Calculated properties

1. V5RuSi2 (P-4m2): r²SCAN bulk modulus 229 GPa
2. hexagonal antiperovskite Ba₃BiN: r²SCAN bulk modulus 27 GPa
3. NdNi₆Ge₄ (P6̄m2, #187): LDA bulk modulus 179 GPa
4. SrAl₄O₇ (C2/c, #15): r²SCAN bulk modulus 114 GPa
5. AgVAsO₆ (C2/c, #15): r²SCAN bulk modulus 109 GPa
6. ThMg₂CrC₂N₂ (P6₃/mmc, #194): GGA-PBEsol bulk modulus 131 GPa
7. ScCo₃Ru₃P₄ (P6̄m2, #187): r²SCAN bulk modulus 230 GPa
8. Er₃Mn₂Co₇ (R3̄m, #166): r²SCAN bulk modulus 126 GPa
9. ZnMoN2 (P63/mmc): GGA-PBEsol bulk modulus 276 GPa
10. InTeSe (P21/c): r²SCAN+rVV10 bulk modulus 20 GPa
11. HfTi₂HgC₂Bi (R3m, #160): r²SCAN bulk modulus 105 GPa
12. Hg₃SSe₂ (Cmc2₁, #36): Stillinger-Weber (force field) bulk modulus 57 GPa
13. Sn₂PtTe₆ (P3̄m1, #164): rev-vdW-DF2 bulk modulus 52 GPa
14. C₂NbMo₃ (P3̄m1, #164): PET-MAD-S 1.6 (machine-learned potential) bulk modulus 248 GPa
15. HfTa₂Co₂CuInSn₂ (Amm2, #38): r²SCAN bulk modulus 153 GPa
16. NaAlSnTe₄ (I4̄, #82): PET-OMat-S (machine-learned potential) bulk modulus 14 GPa
17. SnS (Cmc2₁, #36): r²SCAN+rVV10 bulk modulus 29 GPa; vs expt.: SnS (Pnma): bulk modulus = 36.6 GPa (synchrotron powder XRD under pressure)
18. LaRhP (P63/mmc): GGA-PBEsol bulk modulus 126 GPa
19. PbMoO4 (P21/c): r²SCAN+U bulk modulus 37 GPa; vs expt.: PbMoO4 (wulfenite, I41/a): bulk modulus = 70.8 GPa (single crystal, 298 K, adiabatic)
20. Mg₅ZrAg₄ (P4/mmm, #123): r²SCAN bulk modulus 70 GPa
21. L12 ScAl₃: r²SCAN+rVV10 bulk modulus 95 GPa; vs expt.: bulk modulus = 99 GPa (L1_2, 298 K)
22. Sr4Al6O12(SO4) (I-43m): r²SCAN bulk modulus 87 GPa
23. Sr₂TiPd₃As₄ (P4̄m2, #115): r²SCAN bulk modulus 90 GPa
24. Co₂NiCu₃ (P3m1, #156): SevenNet-0 (machine-learned potential) bulk modulus 161 GPa